crystal  symmetry  system  method  mean atomic volume [Å3/atom]  observed
AlZnON  Pca21, #29  -  DFT-r2SCAN  11.0  -
AuRu5Y6  Immm, #71  -  DFT-r2SCAN  20.1  -
Pd2TiIn  Fm-3m  -  r²SCAN0  16.4  -
MoMg3N4  P1, #1  -  DFT-r2SCAN  10.2  -
InAl2PSb2  Imm2  -  DFT-r2SCAN  27.9  -
BaSn6  Cmcm  -  HSEsol  32.9  -
Al8GaIn7Ag16Se32  I-4, #82  -  HSEsol  25.4  -
A15 V3Si  -  -  DFT-r2SCAN  12.8  volume = 13.15 Å³/atom (diffraction)
MoK2Cl6  C2/m, #12  -  r²SCAN+U+rVV10  26.0  MoK2Cl6 (Fm-3m): volume = 26.55 Å³/atom (diffraction)
W0.762Mo0.238Si2  I4/mmm, #139  disordered solid solution  DFT-r2SCAN  13.4  -
Cd4MgS3Te2  R3m, #160  ε_[0001] = -3%, uniaxial  DFT-PBEsol  27.8  -
BiBaN3  Pm-3m, #221  -  DFT-PBEsol  16.5  -